First-principles data

Ca2Pd3GaAl4 (P-4m2) / r2SCAN / electric field gradient Vzz at Ca 1.39 ×10²¹ V/m² / asymmetry parameter η of the Ca EFG tensor 0.38 / unsigned quadrupole coupling constant (QCC) of Ca 1.37 MHz / highest ν_NQR(Ca) 0.289 MHz / electric field gradient Vzz at Ga -4.19 ×10²¹ V/m² / asymmetry parameter η of the Ga EFG tensor 0.00
MnIn2TiO6 (R3) / r2SCAN+U / d ln M/d ln V 0.00 / bulk modulus 164 GPa
hexagonal yttrium oxysulfide, substitutional Cr on the Y site (CrY) / r2SCAN with HSE06 band edges / charge-state transition level (-/2-) referenced to the VBM 3.99 eV
2-manganese tetraphosphide, substitutional Se on the P site (SeP), Wyckoff 2i, at 0.3 0.65 0.42 in direct coordinates / r2SCAN with HSE06 band edges (remark: further charges may be stable) / charge-state transition level (+/0) referenced to the VBM 1.11 eV / charge-state transition level (+/0) under the CBM 0.42 eV
K4Au8Ga (C2/m) / r2SCAN / maximum ρλ over the transport axes 74.7 ×10⁻¹⁶ Ω m²
SrMo2Si2C (P4/mmm) / r2SCAN / perceptual lightness L* 78 / redness (a*) -2 / CIE 1976 b* coordinate 8 / CIE 1976 a,b chroma 8
LaRhIrGe2(001) (P4/nmm), outermost layer half a layer of La, subsurface Ge / r2SCAN / electron work function 2.20 eV
In2SiTe5 (Cc) / r2SCAN+rVV10 / formation energy per atom -0.27 eV/atom
RbK2CeBr6 (P21/c) / r2SCAN+U / magnetic moment 0.10 μ_B/atom
potassium trimolybdate (K2Mo3O10) (C2/c) / r2SCAN / effective mass of electrons 12.00 m₀
CsAgUTe3 (Cmcm) / r2SCAN+rVV10 / largest sphere-integrated spin magnetisation 2.19 Bohr magnetons
Ga2Al4P3Sb3 (P-4m2) / HSE06 / calculated band-gap energy 1.13 eV
ScZr2TiO (P4/mmm) / r2SCAN / unscreened Drude ħω_p 2.91 eV / minimum unscreened ħω_p over polarizations 2.53 eV / lowest plasmon excitation energy 8.70 eV / plasmonic figure of merit −ε′/ε″ at 633 nm 0.08 / solar absorptance of an opaque sample 41 % / light transmittance τv of a 10 nm layer 24 %
Cd2MnS3 (Cm) / r2SCAN / formation energy per atom -0.90 eV/atom
Ba2BiNbO6 (R-3) / r2SCAN / a-axis lattice constant 6.095 Å / cell length c 14.71 Å / ρ_calc 7.079 g/cm³ / mean nearest-neighbour distance 2.178 Å
Sr2AlGeP (P21/m) / r2SCAN+rVV10 / shortest Al–P distance 2.27 Å / shortest Al–Ge distance 2.52 Å / shortest Sr–P distance 2.94 Å
Ca2PaPuN4 (P2/m) / r2SCAN / plasma energy ħω_p 1.11 eV / square root of the mean-square Fermi velocity 2.79 ×10⁵ m/s / figure of merit ρ0λ 120 ×10⁻¹⁶ Ω m² / ħω_p,min 0.70 eV / maximum plasma frequency 1.57 eV / resistivity × MFP along the best axis 61.1 ×10⁻¹⁶ Ω m²
MgCdSi2As4 (I-4) / r2SCAN / average longitudinal optical (LO) phonon energy 34 meV
BiRhSe (P213), substitutional I on the Se site (ISe), growth conditions giving the lowest defect formation energy / r2SCAN with HSE06 band edges (remark: further charges may be stable) / formation energy (EF = Eg/2) 1.10 eV
Ba6SbB3S12 (P21/c) / optB88-vdW / volume 25.6 Å3/atom [observed: volume = 25.59 Å³/atom (293 K, diffraction)]
Ga2Nb5N4(0001) (P-6m2) / r2SCAN / electron work function 4.49 eV
Cu2SeF (C2/m) / r2SCAN / imaginary part of the interband dielectric function at 0.5 eV 23 / imaginary part of the interband dielectric function at 0.75 eV 23 / imaginary part of the interband dielectric function at 1 eV 15 / imaginary part of the interband dielectric function at 1.25 eV 8.3 / imaginary part of the interband dielectric function at 1.5 eV 6.8 / imaginary part of the interband dielectric function at 2 eV 3.4
LaPd3O4 (Pm-3n) / r2SCAN / electric field gradient Vzz at La 0.00 ×10²¹ V/m² / electric field gradient Vzz at O -11.0 ×10²¹ V/m² / asymmetry parameter η of the O EFG tensor 0.00 / unsigned quadrupole coupling constant (QCC) of O 6.82 MHz / highest ν_NQR(O) 2.05 MHz
B44C3 (P1) / HSE06 / calculated band-gap energy 1.91 eV
PbPtO4 (P2/m) / PBEsol / ρ_calc 10.49 g/cm³ / mean nearest-neighbour distance 2.024 Å / a-axis lattice constant 4.754 Å / b-axis length 3.263 Å / cell length c 4.759 Å / ∠(a, c) of the conventional cell 91.63 °
BaSrNiSbO6 (F-43m), (001) biaxial strain, ε∥ = +2%, ε⊥ = 0 / r2SCAN / mean nearest-neighbour distance 2.163 Å / minimum distance from Sr to its nearest neighbors 2.832 Å / largest Sr–ligand distance in the first coordination shell 2.860 Å
WNb (Fd-3m) / MS0 / N(E) within ~0.2 eV of EF 0.632 states/eV per atom / average band velocity magnitude at EF 7.473 10⁵ m/s
C10H8N12O2Zn2 (C2/c) / r2SCAN+rVV10 / hole effective mass along a direction 5° from [101] 1.7 m₀ / hole mass along the b-axis 10 m₀ / hole effective mass along a direction 3° from [10−1] 18 m₀
Y2ScInN (P4/mmm) / r2SCAN / DOS(EF) 0.46 per eV per atom
NpCo2Ge2 (I4/mmm) / HISS (remark: doubtful: the cells may be in different spin or electronic states, so their differences needn't come from the stated change) / magnetic moment 0.64 μ_B/atom
C4H10Cl4S2Te (P21) / r2SCAN+rVV10 / formation energy per atom -0.33 eV/atom
Ba10LaBi9O30 (P-1) / r2SCAN / electron density-of-states effective mass 1.4 m₀ / effective DOS Nc (T = 300 K) 4e+19 per cm³ / energy difference between the first and second conduction bands 0.16 eV / effective mass of holes 0.88 m₀ / hole DOS mass mdh 1.8 m₀ / valence band effective density of states Nv at room temperature 5.8e+19 per cm³